Computed values

Formula	Symmetry	Case	expt.	Functional	Result
lutetium manganite (LuMnO3)	P63cm	-	ordered moment 3.7 μB (hexagonal YMnO3 type, for Mn, neutron diffraction)	PBE+D3	spin moment of Mn 3.03 μB
HfGeAs	P4/nmm	-	-	r2SCAN	unscreened plasma energy of free electrons 5.27 eV; least unscreened plasma energy over polarisations 2.68 eV; lowest plasmon 19.06 eV; sunlight absorbed by an opaque piece 47 %; daylight through a 10 nm film 27 %; width of hyperbolic range 0.00 eV
HfTi4N4(101) slab	I4/m	terminated by Ti over N and Ti	-	r2SCAN	work function 3.34 eV
CaIrO3-type magnesium metagermanate(001) slab	-	terminated by O over Ge, from the bulk band edges	-	r2SCAN	surface electron affinity 4.68 eV
CdN6	C2	-2.4% uniaxial strain along [100]	-	r2SCAN	lowest optical phonon at the zone centre (negative if imaginary) 52.17 cm⁻¹; mean electronic relative permittivity 3.376; long-wavelength refractive index (mean over directions) 1.837
CoCuAl(100) slab	P21/m	7.7 Å film	-	LDA	work function 4.38 eV
L10 manganese aluminum	-	germanium-on-manganese substitution, 1 in 16	-	r2SCAN	density of states within about 0.4 eV of the Fermi level 0.514 states/eV per atom; spin polarisation near the Fermi level -29.70 %; net spin moment of the cell 41.09 μB; largest spin moment on one atom 3.123 μB
Cd3Se2S	Cc	-	-	r2SCAN, of the electrons alone, at long wavelengths	birefringence 0.003; refractive index 2.490
Ba2Mo3O10	C2/m	-	-	r2SCAN+U	shear modulus 55.2 GPa; Young's modulus 141 GPa; Poisson ratio 0.27; density 5.88 g/cm³; hydrostatic bulk modulus 101 GPa; universal anisotropy index 0.33
Pd4AuBi	C2/m	-	-	r2SCAN	interband ε2 (0.5 eV) 64; interband ε2 (0.75 eV) 62; interband ε2 (1 eV) 48; interband ε2 (1.25 eV) 36; interband ε2 (1.5 eV) 27; interband ε2 (2 eV) 17
HfZr2Pt4As4	Pm	-	-	r2SCAN	formation energy -0.91 eV per atom
Ba3Mg2Cu2As4	P-3m1	-	-	PBEsol	formation energy -0.84 eV per atom
RhAuBi4	C2/c	-	-	r2SCAN+rVV10	electrons per atom (filled shells, Rh 4d) 8.5; band centre from the Fermi level (filled shells, Rh 4d) -2.79 eV; electrons per atom (filled shells, Au 5d) 9.7; band centre from the Fermi level (filled shells, Au 5d) -4.65 eV; electrons per atom (filled shells, Bi 6s) 1.9; band centre from the Fermi level (filled shells, Bi 6s) -11.10 eV
Pb2O(SeO4)	C2/m	-	-	r2SCAN	bulk over shear modulus 2.73; longitudinal sound speed 2.97 km/s; transverse sound speed 1.47 km/s; mean sound speed 1.65 km/s; Debye temperature 193 K; minimum lattice thermal conductivity 0.51 W/(m K)
Ca3MgSn	Cmcm	-	-	r2SCAN	permittivity at 633 nm (ε1) -3.2; permittivity at 633 nm (ε2) 17
vacancy-ordered double perovskite cesium tellurium chloride	-	-	optical gap 3.15 eV (powder, 300 K, UV-vis absorption)	PBE0@PBE	theoretical band gap 4.14 eV